{"formula": "In2Te5(I)", "sg": "Cc", "xc": "r²SCAN+rVV10", "barrier height for layer gliding [meV/Å²]": 5.37, "barrier height for layer gliding (at the higher-barrier gap where there are two) [meV/Å²]": 5.37}
{"formula": "Cl2H2Mn", "sg": "C2/m", "xc": "r²SCAN+U+rVV10", "Mn 3d orbital occupancy per atom": 5.2, "barycentre of the filled part of the Mn 3d band referenced to the valence band edge Ev [eV]": -2.81, "H 1s orbital occupancy per atom": 1.0, "barycentre of the filled part of the H 1s band referenced to the valence band edge Ev [eV]": -3.67, "Cl 3p orbital occupancy per atom": 5.6, "barycentre of the filled part of the Cl 3p band referenced to the valence band edge Ev [eV]": -2.60}
{"formula": "Sc2Se3", "sg": "Fddd", "case": "lithium interstitial defect (Li_i)", "xc": "r²SCAN with HSE06 band edges", "transition level ε(+1/0) measured from the VBM [eV]": 1.44, "transition level ε(+1/0) measured down from the CBM [eV]": 0.02}
{"formula": "WC-type ZrS", "sg": "P-6m2", "case": "-1% biaxial strain in the (10-10) plane", "xc": "HISS", "lowest zone-centre optic mode frequency (negative when imaginary) [cm-1]": 340.6}
{"formula": "CoInS3Ti", "sg": "P21/m", "xc": "r²SCAN", "remark": "without LO-TO splitting", "maximum zone-center phonon frequency (no LO-TO splitting) [cm-1]": 377}
{"formula": "ordered Mo0.75W0.25O3", "sg": "Cm", "case": "under 2 GPa pressure", "xc": "r²SCAN", "distance from Mo to its farthest first-shell neighbor [Å]": 1.787, "ΔV/V [%]": -1.513}
{"formula": "NiPtScZn", "sg": "F-43m", "xc": "r²SCAN", "intensity reflection coefficient at 450 nm [%]": 40, "intensity reflection coefficient at 550 nm [%]": 53, "intensity reflection coefficient at 633 nm [%]": 56, "intensity reflection coefficient at 650 nm [%]": 56}
{"formula": "C14H4Cl2N2O6", "sg": "P21/c", "xc": "r²SCAN+rVV10", "conduction-band effective mass [m₀]": 11.00}
{"formula": "CaCd2In", "sg": "Cmcm", "xc": "r²SCAN", "Drude plasma frequency [eV]": 4.29, "root-mean-square Fermi velocity [×10⁵ m/s]": 7.38, "resistivity–mean free path product (ρλ) [×10⁻¹⁶ Ω m²]": 20.9, "smallest intraband plasma frequency [eV]": 3.55, "ħω_p (max) [eV]": 5.10, "electrical resistivity times electron mean free path (ρ·λ) for transport along the best axis [×10⁻¹⁶ Ω m²]": 15.5}
{"formula": "β′-MoO3", "sg": "P21/c", "xc": "r²SCAN+U", "average volume per atom [Å^3/atom]": 13.4, "experiment": "volume = 13.18 Å³/atom (diffraction)"}
{"formula": "amorphous HfAlSiZrOxNy (Hf:Al:Si:Zr = 44:29:17:10, O:N = 81:19)", "xc": "r²SCAN with HSE06's shift", "remark": "a learned potential made the glass", "calculated E_Tauc [eV]": 4.264, "index of refraction at 633 nm": 1.993}
{"formula": "CrF6Sb", "sg": "R-3", "case": "+4.5% shear, axes [1-100] and [0001]", "xc": "HSE", "lowest zone-centre optic mode frequency (negative when imaginary) [cm-1]": 40.91}